formula, symmetry, case, functional, remark, result, experiment
Ba₅Sb₂O₂, "Cc, No. 9", -, HSE06 hybrid DFT, -, calculated least direct gap 1.67 eV, -
ordered Ga₁.₅Al₀.₅O₃, "R-3, No. 148", -, HSE06 hybrid DFT, -, calculated least direct gap 5.42 eV; calculated band gap with spin-orbit coupling 5.28 eV, "Ga1.5Al0.5O3 (alloy, monoclinic beta, C2/m): band gap 5.15 eV (film, XPS energy loss onset)"
Dy₂O₂Te, "I4/mmm, No. 139", -, HSE06 hybrid DFT, 4f levels left out, calculated least direct gap 2.96 eV; calculated band gap with spin-orbit coupling 1.65 eV; calculated least direct gap with spin-orbit coupling 2.68 eV, -
C₅H₉Cl₄FeN₂, "P2₁, No. 4", -, HSE06 hybrid DFT, -, calculated least direct gap 3.41 eV, -
LiNbO3-type MgSnO₃, -, -, r²SCANh, -, calculated least direct gap 4.27 eV; calculated band gap with spin-orbit coupling 4.14 eV; density 5.76 g/cm³; energy above competing phases 6 meV/atom, "MgSnO3 (phase not stated): optical gap 3.38 eV (film, direct allowed, spray-deposited from 1:1 Mg:Sn solution, annealed at 500 C, Tauc plot)"
NaTl₂PaTe₄, "P2/m, No. 10", -, HSE06 hybrid DFT, -, calculated least direct gap 1.36 eV; calculated band gap with spin-orbit coupling 0.75 eV; calculated least direct gap with spin-orbit coupling 1.24 eV, -
Ge3SeS2, P3m1, -, HSE06 hybrid DFT, -, calculated least direct gap 0.67 eV; calculated band gap with spin-orbit coupling 0.67 eV, -
Y₂Te₃, "Fddd, No. 70", -, HSE06 hybrid DFT, -, calculated least direct gap 1.29 eV; calculated band gap with spin-orbit coupling 0.96 eV, -
SrLaBi2S6, P21/c, -, HSE06 hybrid DFT, -, calculated least direct gap 1.91 eV; calculated band gap with spin-orbit coupling 1.04 eV; calculated least direct gap with spin-orbit coupling 1.57 eV, -
Bi₄GeTe₇, "P-3m1, No. 164", -, RPBE, it relaxed far from the starting structure, calculated least direct gap 1.14 eV, band gap 0.22 eV (0 K)
Cu₃AsS₂Se₂, "I-42m, No. 121", chemically disordered alloy, HSE06 hybrid DFT, -, calculated least direct gap 0.35 eV, -
ordered K₀.₅Li₀.₅LaBr₄, "P2/m, No. 10", -, r²SCAN+rVV10, -, calculated least direct gap 3.97 eV, -
MnWO₃F₂, "Cmcm, No. 63", -, HSE06 hybrid DFT, -, calculated least direct gap 3.70 eV; calculated band gap with spin-orbit coupling 3.67 eV, -
Sc₂Zr₂O₇, "C2/m, No. 12", -, HSE06 hybrid DFT, -, calculated least direct gap 5.97 eV; calculated band gap with spin-orbit coupling 5.95 eV, -
Dy2S3, Pnma, -, r²SCANh, 4f levels left out, calculated least direct gap 1.59 eV, band gap 1.77 eV (orthorhombic)
half-Heusler LiCdP, F-43m, on the r2SCAN structure, QSGW, -, calculated least direct gap 1.65 eV, band gap 1.3 eV (half-Heusler)